Simulation summary

HoCu4Cd (space group F-43m) by DFT (r2SCAN) → ΔHf -0.27 eV per atom
K (space group Fm-3m) by PET-OMAD-S (machine-learned potential) → G_Hill 1.09 GPa, Young's modulus (Voigt–Reuss–Hill average) 2.95 GPa, E − E_bcc -1.24 meV atom⁻¹, Poisson's ratio (Voigt–Reuss–Hill average) 0.346 [observed: K (Im-3m): Young's modulus 3.4 GPa; K (bcc, Im-3m): shear modulus 1.3 GPa, Poisson's ratio 0.35]
NaLiZrF6 (space group P-31m) by DFT (r2SCAN) → computed bandgap energy 7.63 eV
RuPo2 (space group Pnnm) by hybrid DFT (HSE06) → computed minimum direct band gap 0.99 eV
rutile-type SiO2 by GW (G0W0 from PBE) → computed bandgap energy 8.22 eV [observed: optical gap 8.75 eV (single crystal, 290 K, optical absorption threshold)]
Cs6FeMo2O10 (space group P1) by DFT (r2SCAN) → computed bandgap energy 1.46 eV
Ca12Ni2Sn3 (space group I4/mmm) by DFT (r2SCAN) → crystal density 3.08 g/cm^3, ΔE vs. competing phases 58 meV atom⁻¹, cohesive energy (E_coh) 2.97 eV per atom, D(EF) 0.29 per eV per atom
half-Heusler NbCoSb (space group F-43m) by DFT (LDA) → cell volume per atom 16.8 Å3/atom